Simulation summary

PET-MAD-S 1.6 (machine-learned potential) predicts that α-titanium (at 12 GPa) has a volume of 16 Å³ per atom. Measurements on Ti (P63/mmc) at ambient pressure find a volume of 17.66 Å³/atom (diffraction).